Measured properties

formula & method & volume of the unit cell [Å³] \\
\hline
V3Zr3O (E9_3, Fd-3m, 112 atoms per cell) & experiment & 1798 \\
K2In12Se19 (R-3, hexagonal axes, 198 atoms per cell, diffraction) & experiment & 5848 \\
Sr3Ti2O7 (Ruddlesden-Popper, I4/mmm, 24 atoms per cell) & experiment & 310.3 \\
Sc5Si3 (P63/mcm, Z = 2, cell quoted from ICSD entry 23932) & experiment & 311 \\
Ce5NiGe2 (P4/nnc, Z = 4, diffraction) & experiment & 889.1 \\
DyCoO3 (Pnma, 20 atoms per cell, 0.25 K, neutron powder diffraction) & experiment & 206.5 \\
N2H8PO3F (Pna21, 60 atoms per cell, 260 K, diffraction) & experiment & 541.6 \\
CaMn(CO3)2 (kutnohorite, R-3, hexagonal axes, 30 atoms per cell) & experiment & 332.9 \\